Computed values

- Ta2Si (I4/mcm), +1.6% uniaxial strain along [100], other dimensions held: r2SCAN meta-GGA mean nearest-neighbour (NN) spacing 2.604 Å, shortest Ta–neighbor distance in the first coordination shell 2.645 Å, maximum distance from Ta to its first-shell neighbors 3.316 Å
- Ir1 Sb1 V6 (No. 200): r2SCAN meta-GGA bare Drude plasma energy 2.49 eV, lowest plasmon excitation energy 19.22 eV, −ε′/ε″ (633 nm) 0.08, absorptance averaged over the solar spectrum in the opaque limit 35 %, daylight transmittance of a 10 nm film 12 %, mean imaginary part of the interband dielectric function from 800 to 2500 nm 54
- chalcopyrite ZnGeAs2 (I-42d), +2.4% uniaxial strain along [100]: DFT (PBEsol) average volume per atom 22.6 Å^3/atom [measured: unstrained ZnGeAs2 (I-42d): volume 22.40 Å³/atom (diffraction)]
- Ag2SiS3 (Cmc21), holes: HSE06 + SOC Seebeck coefficient at 600 K and a carrier concentration of 1e+18 cm⁻³ 623 μV/K, Seebeck coefficient at 600 K and a carrier concentration of 1e+19 cm⁻³ 425 μV/K, Seebeck coefficient at 600 K and a carrier concentration of 1e+20 cm⁻³ 231 μV/K, Seebeck coefficient at 600 K and a carrier concentration of 1e+21 cm⁻³ 85 μV/K